First-principles data

K₂Zr₂S₅ (C2/m) was studied in PET-MAD, harmonic (on a structure that the potential relaxed and DFT didn't), where its upper-to-lower edge frequency ratio of the lowest phonon band gap (machine-learning potential, 1 if no gap) equals 1, its zero-point vibrational energy (ZPVE) from a machine-learning interatomic potential equals 35.0 meV atom⁻¹, its harmonic lattice entropy at 298 K from ML force field phonons equals 283.5 J/(mol K) and its harmonic heat capacity at 298 K by a learned potential equals 207.0 J/(mol K).
Within a learned potential, harmonic, on a structure that the potential relaxed and DFT didn't, Sr₄Cu₈P₁₅ (C2/c) (element: Sr) is found to have an upper-to-lower edge frequency ratio of the lowest phonon band gap (machine-learning potential, 1 if no gap) of 1.03, a zero-point vibrational energy (ZPVE) from a machine-learning interatomic potential of 40.9 meV atom⁻¹, a harmonic lattice entropy at 298 K from ML force field phonons of 778 J/(mol K), a MLIP-predicted mean strontium phonon frequency of 91 1/cm and a 1D u_rms (Sr, 298 K, ML potential) of 0.119 Å.
platinic oxide (PtO2) (P3̄m1) was studied in PET-MAD, harmonic (on a structure that the potential relaxed and DFT didn't), where its upper-to-lower edge frequency ratio of the lowest phonon band gap (machine-learning potential, 1 if no gap) equals 1.48, its zero-point vibrational energy (ZPVE) from a machine-learning interatomic potential equals 76.0 meV atom⁻¹, its harmonic lattice entropy at 298 K from ML force field phonons equals 51.3 J/(mol K) and its harmonic heat capacity at 298 K by a learned potential equals 53.1 J/(mol K).
Within PET-MAD, harmonic (on a structure that the potential relaxed and DFT didn't), Rb₂BaO₂ (P3̄m1) (element: Ba) is found to have an upper-to-lower edge frequency ratio of the lowest phonon band gap (machine-learning potential, 1 if no gap) of 1.24, a zero-point vibrational energy (ZPVE) from a machine-learning interatomic potential of 27.2 meV atom⁻¹, a harmonic lattice entropy at 298 K from ML force field phonons of 196.5 J/(mol K), a harmonic heat capacity at 298 K by a learned potential of 118.0 J/(mol K), a MLIP-predicted mean barium phonon frequency of 84 1/cm and a 1D u_rms (Ba, 298 K, ML potential) of 0.126 Å.
Within PET-MAD, harmonic (on a structure that the potential relaxed and DFT didn't), La₃O₄ (P3̄m1) is found to have an upper-to-lower edge frequency ratio of the lowest phonon band gap (machine-learning potential, 1 if no gap) of 1, a zero-point vibrational energy (ZPVE) from a machine-learning interatomic potential of 44.6 meV atom⁻¹, a harmonic lattice entropy at 298 K from ML force field phonons of 193.2 J/(mol K) and a harmonic heat capacity at 298 K by a learned potential of 152.6 J/(mol K).
Within a learned potential, harmonic, on a structure that the potential relaxed and DFT didn't, dolomite-type barium titanium borate (BaTi(BO3)2) (R3̄) is found to have an upper-to-lower edge frequency ratio of the lowest phonon band gap (machine-learning potential, 1 if no gap) of 1.15, a zero-point vibrational energy (ZPVE) from a machine-learning interatomic potential of 95.7 meV atom⁻¹ and a harmonic lattice entropy at 298 K from ML force field phonons of 175 J/(mol K).
RbSrAs (F4̄3m) (element: Sr) was studied in a learned potential, harmonic, on a structure that the potential relaxed and DFT didn't, where its upper-to-lower edge frequency ratio of the lowest phonon band gap (machine-learning potential, 1 if no gap) equals 1, its zero-point vibrational energy (ZPVE) from a machine-learning interatomic potential equals 18.2 meV atom⁻¹, its harmonic lattice entropy at 298 K from ML force field phonons equals 137.4 J/(mol K), its MLIP-predicted mean strontium phonon frequency equals 88 1/cm and its 1D u_rms (Sr, 298 K, ML potential) equals 0.133 Å.
Within a learned potential, harmonic, on a structure that the potential relaxed and DFT didn't, KPt₂Te₂ (R3̄m) (element: Te) is found to have an upper-to-lower edge frequency ratio of the lowest phonon band gap (machine-learning potential, 1 if no gap) of 1, a zero-point vibrational energy (ZPVE) from a machine-learning interatomic potential of 23.1 meV atom⁻¹, a harmonic lattice entropy at 298 K from ML force field phonons of 201.5 J/(mol K), a MLIP-predicted mean tellurium phonon frequency of 129 1/cm and a 1D u_rms (Te, 298 K, ML potential) of 0.092 Å.
CaRe₂O₆ (Pmc2₁) was studied in a learned potential, harmonic, on a structure that the potential relaxed and DFT didn't, where its upper-to-lower edge frequency ratio of the lowest phonon band gap (machine-learning potential, 1 if no gap) equals 1.23, its zero-point vibrational energy (ZPVE) from a machine-learning interatomic potential equals 70.0 meV atom⁻¹ and its harmonic lattice entropy at 298 K from ML force field phonons equals 164.7 J/(mol K).
Within a learned potential, harmonic, on a structure that the potential relaxed and DFT didn't, Li₅Hg₃ (P6₃/mcm) is found to have an upper-to-lower edge frequency ratio of the lowest phonon band gap (machine-learning potential, 1 if no gap) of 2.98, a zero-point vibrational energy (ZPVE) from a machine-learning interatomic potential of 35.7 meV atom⁻¹ and a harmonic lattice entropy at 298 K from ML force field phonons of 289.6 J/(mol K).
Within PET-MAD, harmonic (on a structure that the potential relaxed and DFT didn't), LiAgCl₂ (P6₃mc) is found to have an upper-to-lower edge frequency ratio of the lowest phonon band gap (machine-learning potential, 1 if no gap) of 1, a zero-point vibrational energy (ZPVE) from a machine-learning interatomic potential of 25.8 meV atom⁻¹, a harmonic lattice entropy at 298 K from ML force field phonons of 159.2 J/(mol K) and a harmonic heat capacity at 298 K by a learned potential of 95.2 J/(mol K).
Cs₂AgPdBr₅ (P4/mmm) (element: Cs) was studied in PET-OMAD, harmonic (on a structure that the potential relaxed and DFT didn't), where its upper-to-lower edge frequency ratio of the lowest phonon band gap (machine-learning potential, 1 if no gap) equals 1.11, its zero-point vibrational energy (ZPVE) from a machine-learning interatomic potential equals 15.7 meV atom⁻¹, its harmonic lattice entropy at 298 K from ML force field phonons equals 478.8 J/(mol K), its harmonic heat capacity at 298 K by a learned potential equals 219.6 J/(mol K), its MLIP-predicted mean cesium phonon frequency equals 47 1/cm and its 1D u_rms (Cs, 298 K, ML potential) equals 0.188 Å.
Within PET-MAD, harmonic, on a structure that the potential relaxed and DFT didn't, TlAg₅CdSe₄ (Cm) (element: Tl) is found to have an upper-to-lower edge frequency ratio of the lowest phonon band gap (machine-learning potential, 1 if no gap) of 1.12, a zero-point vibrational energy (ZPVE) from a machine-learning interatomic potential of 16.5 meV atom⁻¹, a harmonic lattice entropy at 298 K from ML force field phonons of 563 J/(mol K), a MLIP-predicted mean thallium phonon frequency of 32 1/cm, a MLIP-predicted mean force constant ⟨k⟩ of Tl atoms of 14 N/m and a 1D u_rms (Tl, 0 K, ML potential) of 0.053 Å.
Within a learned potential, harmonic, on a structure that the potential relaxed and DFT didn't, Cu₂BeSnTe₄ (I4̄2m) is found to have an upper-to-lower edge frequency ratio of the lowest phonon band gap (machine-learning potential, 1 if no gap) of 2.09, a zero-point vibrational energy (ZPVE) from a machine-learning interatomic potential of 30.0 meV atom⁻¹ and a harmonic lattice entropy at 298 K from ML force field phonons of 304.0 J/(mol K).
Ca₂InS₂Br₃ (C2/m) was studied in PET-MAD, harmonic (on a structure that the potential relaxed and DFT didn't), where its upper-to-lower edge frequency ratio of the lowest phonon band gap (machine-learning potential, 1 if no gap) equals 1, its zero-point vibrational energy (ZPVE) from a machine-learning interatomic potential equals 28.4 meV atom⁻¹, its harmonic lattice entropy at 298 K from ML force field phonons equals 304.8 J/(mol K) and its harmonic heat capacity at 298 K by a learned potential equals 188.8 J/(mol K).
Cs₂MnF₅ (Cmc2₁) was studied in PET-OMat, harmonic (on a structure that the potential relaxed and DFT didn't), where its upper-to-lower edge frequency ratio of the lowest phonon band gap (machine-learning potential, 1 if no gap) equals 1.13, its zero-point vibrational energy (ZPVE) from a machine-learning interatomic potential equals 37.1 meV atom⁻¹, its harmonic lattice entropy at 298 K from ML force field phonons equals 284.8 J/(mol K) and its harmonic heat capacity at 298 K by a learned potential equals 179.2 J/(mol K).
CsBaAu₄ (P6/mmm) (element: Au) was studied in a learned potential, harmonic, on a structure that the potential relaxed and DFT didn't, where its upper-to-lower edge frequency ratio of the lowest phonon band gap (machine-learning potential, 1 if no gap) equals 1, its zero-point vibrational energy (ZPVE) from a machine-learning interatomic potential equals 13.4 meV atom⁻¹, its harmonic lattice entropy at 298 K from ML force field phonons equals 324.0 J/(mol K), its MLIP-predicted mean gold phonon frequency equals 70 1/cm and its 1D u_rms (Au, 298 K, ML potential) equals 0.128 Å.
Within PET-MAD, harmonic (on a structure that the potential relaxed and DFT didn't), TlLaBr₆ (R3) is found to have an upper-to-lower edge frequency ratio of the lowest phonon band gap (machine-learning potential, 1 if no gap) of 1.16, a zero-point vibrational energy (ZPVE) from a machine-learning interatomic potential of 16.9 meV atom⁻¹, a harmonic lattice entropy at 298 K from ML force field phonons of 406.4 J/(mol K) and a harmonic heat capacity at 298 K by a learned potential of 195.2 J/(mol K).
AlHSe (P2₁/m) was studied in PET-MAD, harmonic, on a structure that the potential relaxed and DFT didn't, where its upper-to-lower edge frequency ratio of the lowest phonon band gap (machine-learning potential, 1 if no gap) equals 1.34, its zero-point vibrational energy (ZPVE) from a machine-learning interatomic potential equals 96.5 meV atom⁻¹ and its harmonic lattice entropy at 298 K from ML force field phonons equals 61.2 J/(mol K).
Within PET-OMat, harmonic (on a structure that the potential relaxed and DFT didn't), NaNi3O6 (C2/m) is found to have an upper-to-lower edge frequency ratio of the lowest phonon band gap (machine-learning potential, 1 if no gap) of 1, a zero-point vibrational energy (ZPVE) from a machine-learning interatomic potential of 74.1 meV atom⁻¹, a harmonic lattice entropy at 298 K from ML force field phonons of 167 J/(mol K) and a harmonic heat capacity at 298 K by a learned potential of 180 J/(mol K).
silver monobromide (AgBr) (P6₃/mmc) (element: Ag) was studied in a learned potential, harmonic, on a structure that the potential relaxed and DFT didn't, where its upper-to-lower edge frequency ratio of the lowest phonon band gap (machine-learning potential, 1 if no gap) equals 1, its zero-point vibrational energy (ZPVE) from a machine-learning interatomic potential equals 14.8 meV atom⁻¹, its harmonic lattice entropy at 298 K from ML force field phonons equals 104.6 J/(mol K), its MLIP-predicted mean silver phonon frequency equals 63 1/cm and its 1D u_rms (Ag, 298 K, ML potential) equals 0.189 Å. When AgBr (Fm-3m) is measured, the standard entropy is 107.1 J/(mol K) (298.15 K, evaluated compilation).
Within a learned potential, harmonic, on a structure that the potential relaxed and DFT didn't, PbLaLuS₄ (Pnma) (element: Pb) is found to have an upper-to-lower edge frequency ratio of the lowest phonon band gap (machine-learning potential, 1 if no gap) of 1.06, a zero-point vibrational energy (ZPVE) from a machine-learning interatomic potential of 31.0 meV atom⁻¹, a harmonic lattice entropy at 298 K from ML force field phonons of 251.3 J/(mol K), a MLIP-predicted mean lead phonon frequency of 56 1/cm and a 1D u_rms (Pb, 298 K, ML potential) of 0.140 Å.
Within a learned potential, harmonic, on a structure that the potential relaxed and DFT didn't, Na₂BeSi₃ (Pmma) is found to have an upper-to-lower edge frequency ratio of the lowest phonon band gap (machine-learning potential, 1 if no gap) of 1.1, a zero-point vibrational energy (ZPVE) from a machine-learning interatomic potential of 48.2 meV atom⁻¹ and a harmonic lattice entropy at 298 K from ML force field phonons of 159.6 J/(mol K).
NaPaO₃ (Im3̄) (element: Na) was studied in PET-OMat, harmonic (on a structure that the potential relaxed and DFT didn't), where its upper-to-lower edge frequency ratio of the lowest phonon band gap (machine-learning potential, 1 if no gap) equals 1, its zero-point vibrational energy (ZPVE) from a machine-learning interatomic potential equals 46.4 meV atom⁻¹, its harmonic lattice entropy at 298 K from ML force field phonons equals 143.0 J/(mol K), its harmonic heat capacity at 298 K by a learned potential equals 107.5 J/(mol K) and its MLIP-predicted mean sodium phonon frequency equals 126 1/cm.
Cs₂FeF₅ (P4/mmm) was studied in a learned potential, harmonic, on a structure that the potential relaxed and DFT didn't, where its upper-to-lower edge frequency ratio of the lowest phonon band gap (machine-learning potential, 1 if no gap) equals 1.04, its zero-point vibrational energy (ZPVE) from a machine-learning interatomic potential equals 40.3 meV atom⁻¹ and its harmonic lattice entropy at 298 K from ML force field phonons equals 263.2 J/(mol K).
Within a learned potential, harmonic, on a structure that the potential relaxed and DFT didn't, HfSiS (P4/nmm) (element: Si) is found to have an upper-to-lower edge frequency ratio of the lowest phonon band gap (machine-learning potential, 1 if no gap) of 1.22, a zero-point vibrational energy (ZPVE) from a machine-learning interatomic potential of 46.7 meV atom⁻¹, a harmonic lattice entropy at 298 K from ML force field phonons of 72.9 J/(mol K), a MLIP-predicted mean silicon phonon frequency of 320 1/cm and a 1D u_rms (Si, 298 K, ML potential) of 0.063 Å.
NaCuTe (P6₃/mmc) (element: Na) was studied in PET-MAD, harmonic (on a structure that the potential relaxed and DFT didn't), where its upper-to-lower edge frequency ratio of the lowest phonon band gap (machine-learning potential, 1 if no gap) equals 1, its zero-point vibrational energy (ZPVE) from a machine-learning interatomic potential equals 21.5 meV atom⁻¹, its harmonic lattice entropy at 298 K from ML force field phonons equals 128.7 J/(mol K), its harmonic heat capacity at 298 K by a learned potential equals 72.6 J/(mol K), its MLIP-predicted mean sodium phonon frequency equals 127 1/cm and its 1D u_rms (Na, 298 K, ML potential) equals 0.161 Å.
InSeI (P3m1) was studied in a learned potential, harmonic, on a structure that the potential relaxed and DFT didn't, where its upper-to-lower edge frequency ratio of the lowest phonon band gap (machine-learning potential, 1 if no gap) equals 1.23, its zero-point vibrational energy (ZPVE) from a machine-learning interatomic potential equals 20.8 meV atom⁻¹ and its harmonic lattice entropy at 298 K from ML force field phonons equals 135.3 J/(mol K).
Within PET-MAD, harmonic (on a structure that the potential relaxed and DFT didn't), C₂NCl₅ (P2₁/m) is found to have an upper-to-lower edge frequency ratio of the lowest phonon band gap (machine-learning potential, 1 if no gap) of 1.87, a zero-point vibrational energy (ZPVE) from a machine-learning interatomic potential of 64.9 meV atom⁻¹, a harmonic lattice entropy at 298 K from ML force field phonons of 283.2 J/(mol K) and a harmonic heat capacity at 298 K by a learned potential of 156.8 J/(mol K).
Within a learned potential, harmonic, on a structure that the potential relaxed and DFT didn't, KYTe₂ (R3̄m) (element: Te) is found to have an upper-to-lower edge frequency ratio of the lowest phonon band gap (machine-learning potential, 1 if no gap) of 1, a zero-point vibrational energy (ZPVE) from a machine-learning interatomic potential of 20.4 meV atom⁻¹, a harmonic lattice entropy at 298 K from ML force field phonons of 172.4 J/(mol K), a MLIP-predicted mean tellurium phonon frequency of 97 1/cm and a 1D u_rms (Te, 298 K, ML potential) of 0.106 Å.
Within PET-OMat, harmonic (on a structure that the potential relaxed and DFT didn't), Sr₂MnAlAsO₃ (P4/nmm) is found to have an upper-to-lower edge frequency ratio of the lowest phonon band gap (machine-learning potential, 1 if no gap) of 1.03, a zero-point vibrational energy (ZPVE) from a machine-learning interatomic potential of 51.8 meV atom⁻¹, a harmonic lattice entropy at 298 K from ML force field phonons of 193.6 J/(mol K) and a harmonic heat capacity at 298 K by a learned potential of 168.0 J/(mol K).
Within PET-MAD, harmonic (on a structure that the potential relaxed and DFT didn't), KBe₂CN₃ (Cmcm) is found to have an upper-to-lower edge frequency ratio of the lowest phonon band gap (machine-learning potential, 1 if no gap) of 1.01, a zero-point vibrational energy (ZPVE) from a machine-learning interatomic potential of 120.7 meV atom⁻¹, a harmonic lattice entropy at 298 K from ML force field phonons of 92.4 J/(mol K) and a harmonic heat capacity at 298 K by a learned potential of 91.0 J/(mol K).